Calculated properties

According to an independent-particle absorption spectrum (r2SCAN+U, shifted to HSE06's gap), Mn5O8 (space group C2/m, #12) (gap: HSE06, wavelength: 589, thickness: 50) has a calculated offset of the absorption edge above E_g of 0.03 eV, a real part of the complex refractive index at 589 nm of 2.69 and a birefringence value (Δn) at λ = 589 nm of 0.298.
According to DFT (PBEsol), Cs2Mg2Zn6As3P3 (space group Fmm2, #42) (Fmm2-ordered, unlike-pair fraction 47%) has an average volume per atom of 22.4 Å³ per atom.
According to r2SCAN meta-GGA, Zr4C2TeSe (space group P-6m2, #187) has a bulk modulus B of 150 GPa.
According to r2SCAN meta-GGA, MgCdS2 (space group Cm, #8) has a b-axis electron effective mass of 0.24 mₑ, an effective mass of electrons at an angle of 2° to the crystallographic c axis of 0.25 mₑ and a CB effective mass m_e* at 2° from the a* direction of 0.26 mₑ.
At the DFT-LDA level, C10Cl8 (space group P21/c, #14) shows an average volume per atom of 16.6 Å³ per atom. Experiment gives it a volume of 17.53 Å³/atom (100 K, diffraction).
At the r2SCAN meta-GGA level, Ba2Pt6GeAs (space group R-3m, #166) shows an absolute value of the nuclear quadrupole coupling constant of germanium of 46.6 MHz, a highest NQR transition frequency for Ge of 7.76 MHz, a principal component of the electric field gradient at the arsenic site of -0.88 ×10²¹ V/m², an asymmetry parameter of the electric field gradient at As of 0.00, an absolute value of the nuclear quadrupole coupling constant of arsenic of 6.64 MHz and a highest NQR transition frequency for As of 3.32 MHz.
According to r2SCAN+rVV10, Ag4Sb3Te8 (space group C2/m) has a Fermi-level density of states of 0.40 per eV per atom.
According to r2SCAN meta-GGA, Ta2Co3Ga (space group P63/mmc) has a formation enthalpy of -0.21 eV per atom.
At the r2SCAN meta-GGA level, Ba2Pd2SiGe5 (space group Amm2) shows an average volume per atom of 21.4 Å³ per atom.
According to DFT (PBEsol), CrIr7 (space group Fm-3m) (-1.5% biaxial strain in the (111) plane) has an average volume per atom of 13.5 Å³ per atom.
At the r2SCAN meta-GGA level, Al8C3N4 (space group R-3m) shows a Fermi-level density of states of 0.092 per eV per atom.
According to r2SCAN+rVV10, P-3m1 Ti2O(01-11) on Cmcm ScGe(010) has an ideal work of separation of 2.25 J/m^2, a minimum atom–atom distance between film and substrate of 2.37 Å and a contact potential V_c of 0.73 eV.
At the r2SCAN with HSE06 band edges level, Nb on Zr's site in ZrOS (space group P213) shows a transition level ε(0/-) measured from the VBM of 2.60 eV and a transition level ε(0/-) measured down from the CBM of 0.94 eV.
At the HSE06 hybrid DFT level, the aluminum-tantalum pair (AlZr–TaHf) in HfZrO4 (space group Pc, #7) (modeled as an ordered alloy) (remark: some electrons of Al_Zr–Ta_Hf(-3) may be the host's own) shows a total magnetic moment in charge state -3 of 1 μB.
According to r2SCAN meta-GGA, the (100) L21 Co2HfAl surface (outermost layer half a plane of Co, subsurface HfAl) has an outward shift δz of outer Co atoms with respect to mid-slab of -0.20 Å.
At the r2SCAN meta-GGA level, the (001) surface of Fe2CuGe2 (space group Pmma) shows an E_surf of 1.62 J/m^2.